When monoclinic Ge₂MnRe (P2₁) is calculated with DFT (r2SCAN), the volume is 14.5 Å³ per atom.
When tetragonal Ir₃Mg₂NiSn₄ (P-4m2) is calculated with DFT (r2SCAN), the volume is 19.9 Å³ per atom.
When MgB₂(0001) covered by NbAu₂(10-10) is calculated with r2SCAN+rVV10, the work of separation is 5.82 J/m², the shortest distance across is 2.33 Å and the contact potential is -1.08 eV.
When orthorhombic GaSSb (Cmc2₁) is calculated with r2SCAN+rVV10, the field gradient Vzz (Ga) is -7.85 ×10²¹ V/m², the field gradient's asymmetry (Ga) is 0.61, the quadrupole coupling size (Ga) is 32.4 MHz, the highest NQR line (Ga) is 17.2 MHz, the field gradient Vzz (Sb) is -11.4 ×10²¹ V/m² and the field gradient's asymmetry (Sb) is 0.64.
We ran DFT (LDA) on tetragonal HfInPd₂ (P4/mmm) (ε_biax = +0.8% in the (001) plane) and found that its density of states within about 0.2 eV of the Fermi level is 0.526 states/eV per atom, its mean Fermi velocity is 3.888 10⁵ m/s, its energy relative to the unstrained cell is 1.373 meV/atom and its mean in-plane stress, positive in tension is 1.579 GPa.
We ran DFT (r2SCAN) on trigonal O₆PdRu₂ (P321) and found that its states at the Fermi level is 0.33 per eV per atom.
When orthorhombic Au₂MgTi (Pmmm) is calculated with DFT (r2SCAN), the resistivity times mean free path along worst axis is 16.9 ×10⁻¹⁶ Ω m² and the spin polarisation of current is -24 %.
We ran HSE06 with spin–orbit coupling on electrons in PbSn3Te4 (Pm-3m) and found that its Seebeck coefficient at 300 K (doping 1e+18 per cm³) is -18 μV/K, its Seebeck coefficient at 300 K (doping 1e+19 per cm³) is -32 μV/K, its Seebeck coefficient at 300 K (doping 1e+20 per cm³) is -33 μV/K and its Seebeck coefficient at 300 K (doping 1e+21 per cm³) is -41 μV/K.
When cubic H₆K₂Pt (Fm-3m) is calculated with DFT (r2SCAN), the highest polar longitudinal frequency is 1817 cm-1.
We ran SOGGA on tetragonal Sc₂ZnZr (P4/mmm) and found that its energy of formation is -0.19 eV per atom.
We ran r2SCAN+rVV10 on monoclinic Br₂I₄Rb₂Ti (C2/m) and found that its energy of formation is -1.39 eV per atom.
When orthorhombic InMnS₃Y (Cmcm) is calculated with DFT (r2SCAN) (remark: has imaginary modes), the most imaginary phonon frequency is -33 cm-1, the highest phonon frequency is 345 cm-1 and the highest longitudinal phonon frequency at gamma is 345 cm-1.
When CoZn3 (I4/mmm) is calculated with PBEsol+DMFT, the largest lasting moment of a d shell in the paramagnet is 0.406 μB, the largest instantaneous moment of a d shell is 1.336 μB and the mass enhancement of the quasiparticles is 1.652.
When Cd vacancy in Ag2CdSnSeS3 (Cm) (in the growth that favours it most) is calculated with r2SCAN+rVV10 with HSE06 band edges (remark: further charges may be stable), the formation energy with Fermi level in mid gap is 1.61 eV.
We ran r2SCAN+rVV10 on C12H13N3O5 (P-1) and found that its calculated band gap is 3.37 eV.
When orthorhombic AsF₃ (Ama2) is calculated with BEEF-vdW, the volume is 18.6 Å³ per atom.
We ran DFT-PBEsol on Rh substituting for Co (site 5 of 5) in Co5Ni3Ag2 (P3m1) (20% Rh) and found that its density of states within about 0.4 eV of the Fermi level is 1.133 states/eV per atom, its spin polarisation near the Fermi level is -55.17 %, its net spin moment of the cell is 9.47 μB and its largest spin moment on one atom is 1.858 μB.
We ran r2SCAN+U on trigonal AlF₆Fe (P-31c) and found that its field gradient Vzz (F) is 11.1 ×10²¹ V/m² and its field gradient's asymmetry (F) is 0.30.
We ran r2SCAN+U on monoclinic F₅Na₂Ni (C2/c) and found that its energy above hull is 9 meV/atom and its density is 3.30 g/cm³.
When full-Heusler Fe₂MnSi is calculated with hybrid DFT (HSE06), the density of states within about 0.2 eV of the Fermi level is 0.659 states/eV per atom, the spin polarisation near the Fermi level is -60.33 % and the largest spin moment on one atom is 3.411 μB.
When hexagonal CoIn₃Tm₈ (P6₃mc) is calculated with DFT (r2SCAN), the quadrupole coupling size (In) is 92.8 MHz and the highest NQR line (In) is 14.6 MHz.
When B11 AuTi (P4/nmm) (ε_biax = +1% in the (001) plane) is calculated with DFT-PBEsol, the volume is 16.5 Å³ per atom. Experiment gives unstrained AuTi (Pm-3m) a volume of 17.23 Å³/atom (diffraction).
We ran DFT (r2SCAN) on tetragonal Au₄Cu₁₅Mn (P4/mmm) and found that its sizes of spin moments (with spin-orbit coupling, Mn) is 3.88 μB.
We ran DFT (r2SCAN) on Sc2IrPt3Sn4 (P-4m2) and found that its colour CIELAB (L*) is 79, its colour CIELAB (a*) is 0.00, its colour CIELAB (b*) is 5 and its colour CIELAB (C*) is 5.